Calculated properties

Compound  Space group  Case  Theory  Remark  Result
SrCuCrS3  P21/m  at 600 K  r2SCAN  -  lattice thermal conductivity (k_L) 1.5 W/(m K); lattice contribution to thermal conductivity in the isotopically pure limit 1.5 W/(m K); polycrystalline lattice thermal conductivity (100 nm grain size) 1.2 W/(m K); lattice contribution to the thermal diffusivity 0.71 mm²/s; C_V/V 2.12 MJ/(m³ K); C_v-weighted anharmonic phonon linewidth as % of frequency 6.2
Rb₂CaMnCl₆  No. 225  -  r2SCAN+U+rVV10  -  V_zz(Rb) 0.00 ×10²¹ V/m²; V_zz(Ca) 0.00 ×10²¹ V/m²; V_zz(Mn) 0.00 ×10²¹ V/m²; V_zz(Cl) 5.94 ×10²¹ V/m²; η_Q(Cl) 0.00; unsigned quadrupole coupling constant (QCC) of Cl 11.7 MHz
Bi₂P₄O₁₃  No. 15  -  r2SCAN  -  strongest IR peak position 1137 cm-1; I_IR of the strongest band 4026 km/mol; total integrated IR intensity 18376 km/mol; highest polar LO phonon frequency 1262 cm-1
Mg2LaPt2  I4/mmm  -  N12  doubtful: it includes the strain energy of another functional's geometry  E_f -0.79 eV per atom
CaAsP₂  No. 2  -  r2SCAN  -  average atomic basin volume of calcium from Bader analysis 14.1 Å3; average atomic basin volume of arsenic from Bader analysis 26.6 Å3; average atomic basin volume of phosphorus from Bader analysis 22.3 Å3
Fe₂CrO₅  No. 63  -  r2SCAN+U  -  NN Cr–O separation 1.81 Å; NN Fe–O separation 1.93 Å
Ni₂Cu₂Ga  No. 12  -  r2SCAN  -  average Ni Bader charge -0.16 e; average Cu Bader charge -0.02 e; average Ga Bader charge 0.36 e
Mg4RhAg3  P4/mmm  -  r2SCAN  -  E_f -0.29 eV per atom
Mn₃SnBr₈  No. 166  -  r2SCAN+U+rVV10  -  formation energy relative to the convex hull 33 meV atom⁻¹; mass per unit volume 4.43 g/cc; formation energy per atom including spin-orbit coupling -1.113 eV per atom
uranium trioxide  No. 19  at 300 K  r2SCAN  -  ω at 50% κ_ph accumulation (100 nm grains) 60 cm-1; ω at 90% κ_ph accumulation (100 nm grains) 331 cm-1
lanthanum oxytelluride  No. 194  -  r2SCAN  -  mean phonon frequency ⟨ω⟩ for La atoms 130 cm-1; mean phonon frequency ⟨ω⟩ for O atoms 320 cm-1; mean phonon frequency ⟨ω⟩ for Te atoms 105 cm-1
Rb₂Pu₃TiO₁₂  No. 148  -  r2SCAN+U  -  formation energy relative to the convex hull 114 meV atom⁻¹; mass per unit volume 6.15 g/cc
I4/mcm Ba₃TiS₅(001)/Cmce Ba₂PdF₆(100)  -  -  r2SCAN+rVV10  -  work of separation (WoS) 1.03 J m⁻²; smallest cross-interface atomic separation 2.56 Å; interface dipole Δ -1.30 eV
ilmenite-type magnesium metagermanate  -  -  a hybrid's calculation of manganese's light (HSE06 ΔSCF on r2SCAN+U's structure, scaled to measurement)  -  Mn²⁺ emission energy 1.818 eV
BaAs₂S₄  No. 14  -  r2SCAN+rVV10 shifted to the HSE06 gap  -  n(589 nm) at 28° from c 2.89; index of refraction for b-polarized light (589 nm) 2.92; 589 nm refractive index along an indicatrix axis inclined at 16° to a 3.05
Ba2ZnWO6  R-3m  -  HSE06  -  calculated band gap 4.52 eV
Th₂Al₇  No. 55  -  r2SCAN  -  C11 181 GPa; C12 34.0 GPa; C13 51.2 GPa; C22 169 GPa; C23 53.2 GPa; C33 180 GPa
LaPtSn₂  No. 11  -  vdW-DF-cx  -  N(E) within ~0.4 eV of E_F 0.385 states/eV per atom
Li₄RuTcO₆  No. 5  -  r2SCAN  -  mean Ru spin moment together with the spin it induces in its surroundings 1.1 Bohr magnetons; mean Tc spin moment together with the spin it induces in its surroundings 2.09 Bohr magnetons
C  Fd-3m  vacancy of C next to interstitial H  r2SCAN  -  binding energy (V_{C}× + Hᵢ• ⇌ (V_{C}–Hᵢ)•, energy cost of separating the pair) 5.13 eV; binding energy (V_{C}× + Hᵢ× ⇌ (V_{C}–Hᵢ)×, energy cost of separating the pair) 5.89 eV; binding energy (V_{C}′ + Hᵢ× ⇌ (V_{C}–Hᵢ)′, energy cost of separating the pair) 5.79 eV; binding energy (V_{C}′ + Hᵢ′ ⇌ (V_{C}–Hᵢ)′′, energy cost of separating the pair) 5.27 eV
ScSb3Se4Te2  Cm  -  LDA  -  electron band mass 0.29 mₑ
ordered GaP₀.₂₅Sb₀.₇₅  No. 8  -  CHGNet 0.3.0 (machine-learned potential)  -  cell volume per atom 27.0 Å3/atom
Mg₅Rh₆Ge  No. 71  -  r2SCAN  -  unscreened Drude plasma frequency ħω_p 5.33 eV; smallest principal Drude plasma energy ħω_p 5.23 eV; lowest plasmon frequency 17.47 eV; plasmonic quality factor −ε_1/ε_2 at 633 nm 0.30; solar absorptance of an opaque sample 37 %; daylight transmission at 10 nm thickness 32 %
ordered Ba₀.₅Sr₀.₅AlSi  No. 164  -  r2SCAN  -  Ba 5d partial density of states at the Fermi level per eV per Ba atom 0.77; Sr 4d partial density of states at the Fermi level per eV per Sr atom 0.59; Al 3p partial density of states at the Fermi level per eV per Al atom 0.31; Si 3p partial density of states at the Fermi level per eV per Si atom 0.15